Simulation summary

## α-ThC2 in C2/c
r²SCAN+rVV10 results
calculated bandgap energy: 0.00 eV
expt.: band gap 0 eV (metallic, no gap)

## rhombohedral Cl2 Cs1 I1 in R-3m
DFT (r2SCAN) results
volumetric mass density: 3.79 g/cc
E_coh per atom: 2.45 eV per atom
expt.: density 3.86 g/cm³

## YScInN3 in P3m1
DFT (LDA) results
mean atomic volume: 12.3 Å³ per atom

## Sc5S6 in C2/m
DFT (r2SCAN) results
room-temperature resistivity: 29.5 μΩ-cm

## orthorhombic Mo2 O8 Zr1 in Pmn21
DFT (r2SCAN) results
E_form: -2.53 eV per atom

## CsNb2S4 in Pmm2
DFT (r2SCAN) results
mean atomic volume: 24.9 Å³ per atom

## hexagonal Mg2 Pt1 Si1 in P63/mmc
DFT (PBE) results
volumetric mass density: 6.55 g/cc
signed distance to the hull of all other phases (positive above): -71 meV/atom
E_coh per atom: 3.88 eV per atom
N(EF): 0.24 per eV per atom

## LiI in Im-3
hybrid DFT (HSE06) results
net magnetic moment μ: 0.00 μB/atom

## MoS2 with 20% WS2, doped with 10^17.5 cm⁻³ Ta, grown at 1025 °C with anion share 0.7
VASP (PBEsol with hybrid band edges) results
log₁₀ of the hole density in cm⁻³: 16.60
log₁₀ solid solubility (cm⁻³): 20.57
supersaturation (μ − μ_sat): -1.47 eV

## 3C-SiC in F-43m, -1.2% uniaxial strain along [110]
MS2 results
directionally averaged hole effective mass (harmonic mean): 0.508 m₀
E_strain: 2.354 meV/atom
uniaxial normal stress (compression negative): -6.021 GPa
expt.: unstrained SiC (3C, F-43m): hole mass 0.45 m_e

## BN in F-43m, at 4 GPa
DFT (PBEsol) results
mean atomic volume: 5.8 Å³ per atom
expt.: BN (F-43m) at ambient pressure: volume 5.91 Å³/atom (diffraction)

## rocksalt NbC, +1% biaxial strain in the (001) plane
DFT (r2SCAN) results
calculated bandgap energy: 0.00 eV
expt.: unstrained NbC (NaCl type, Fm-3m): band gap 0 eV (a metal, no gap)

## TiRuSi, (001) film, about 7 Å thick (on the ordered crystal's own axes), with Pt for the outermost Si
DFT (PBEsol) results
E_vac − EF: 3.93 eV

## 2H-ZnS, -1% biaxial strain in the (11-20) plane
DFT (r2SCAN) results
electron band mass: 0.20 m₀
expt.: unstrained ZnS (P63mc): electron mass 0.28 m_e (experimental value quoted from Madelung's 1992 compilation)

## rhombohedral Bi1 Ca2 Cl1 in R-3m
hybrid DFT (HSE06) results
calculated bandgap energy: 0.98 eV

## orthorhombic I3 Tl1 Yb1 in Cmcm
DFT (PBE) results
volumetric mass density: 6.08 g/cc
signed distance to the hull of all other phases (positive above): 16 meV/atom
E_coh per atom: 2.70 eV per atom

## PbCdSe2 in R-3m
DFT (PBEsol) results
remark: doubtful: the gap is so narrow that the bands may be inverted
electron band mass: 0.19 m₀

## Cs2HgPdBr6 in I4/mmm
r²SCAN+rVV10 results
volumetric mass density: 5.26 g/cc
E_coh per atom: 2.73 eV per atom

## cubic Pt3 Sn4 U3 in I-43d
DFT (PBE) results
maximum on-site magnetic moment: 1.93 μB
saturation magnetisation μ_0M_s: 0.10 T
absolute value of the spin polarization at EF: 45 %
lowest energy among non-FM spin configurations, referenced to FM: -83 meV per magnetic atom

## hexagonal Cu1 La1 Zn1 in P-6m2
a learned potential, harmonic, on a structure that the potential relaxed and DFT didn't results
lowest zone-center optical phonon frequency (MLIP, imaginary shown as negative): 120 cm⁻¹
MLIP highest zone-center phonon frequency without the non-analytical correction: 171 cm⁻¹
lowest phonon frequency at cell-doubling wavevectors from a machine-learning potential (negative if imaginary): -29 cm⁻¹
imaginary soft-mode frequency from an ML potential (most negative value, 0 if none): -29 cm⁻¹
highest phonon frequency from a machine-learned interatomic potential: 187 cm⁻¹

## orthorhombic Cl4 Rb2 Sn1 in Fmm2
r²SCAN+rVV10 results
volumetric mass density: 2.92 g/cc
E_coh per atom: 3.28 eV per atom

## orthorhombic Cs4 Se1 Te3 Zr1 in Pnma
DFT (r2SCAN) results
volumetric mass density: 4.02 g/cc
signed distance to the hull of all other phases (positive above): -9 meV/atom
E_coh per atom: 3.36 eV per atom

## monoclinic B2 Be1 K2 O5 in C2
DFT (r2SCAN) results
remark: without LO-TO splitting
top zone-centre optical mode: 1379 cm⁻¹

## TiO2-II in Pbcn, +1% uniaxial strain along [010]
DFT (PBEsol) results
directionally averaged hole effective mass (harmonic mean): 1.088 m₀
E_strain: 0.585 meV/atom
uniaxial normal stress (compression negative): 2.055 GPa
expt.: unstrained TiO2 (anatase, I41/amd): hole mass 0.8 m_e (298 K)

## orthorhombic Au3 Tm1 in Pmma
DFT (PBE) results
remark: 4f levels left out
calculated bandgap energy: 0.00 eV

## orthorhombic Lu7 Ru2 Te2 in Imm2
DFT (r2SCAN) results
mean atomic volume: 24.8 Å³ per atom

## orthorhombic Pb1 Pt1 Te1 in Pca21
r²SCAN+rVV10 results
net magnetic moment μ: 0.00 μB/atom

## tetragonal C3 Si1 in P-4m2, +1% biaxial strain in the (001) plane
DFT (PBEsol) results
total (electronic + ionic) dielectric constant: 8.8

## antifluorite Li2S in Fm-3m
HSE06@PBE results
calculated bandgap energy: 4.32 eV

## Li4BaZn4 in P-3m1
DFT (PBEsol) results
mean atomic volume: 18.6 Å³ per atom

## rocksalt NaH
WC results
calculated min. direct gap: 4.571 eV

## hexagonal B4 Be1 C1 Sc3 in P-6
r²SCAN+rVV10 results
bulk modulus K: 183 GPa